Calculated properties

crystal, space group, system, method, remark, volume [Å³ per atom], measured
Fe1 Pd1, Pm-3m, -, EAM (force field), not the ground state, 13.1, -
Pd5Pt5Al2, C2/m, -, r²SCAN, -, 14.8, -
L12 tantalum trialuminide, -, -, vdW-DF3-opt2, -, 15.9, "TaAl3 (I4/mmm): volume = 15.75 Å³/atom (293 K, diffraction)"
C1 N1 Th2, R-3m, -, r²SCAN, -, 18.4, -
Cs3 F1 O4 S1, I4/mcm, -, vdW-DF-cx, -, 20.0, -
Ga1 Hf6 Si1, P-6m2, -, PET-OMAD-S (machine-learned potential), -, 19.1, -
F5 Pd1 Rb2, P4/mmm, (100)-plane biaxial strain: -1.2%, r2SCAN+SOC, -, 19.0, -
Co1 Ni1 Pd2 Sb8, P-1, (001)-plane biaxial strain: +1.5%, SevenNet-0 (machine-learned potential), -, 22.4, -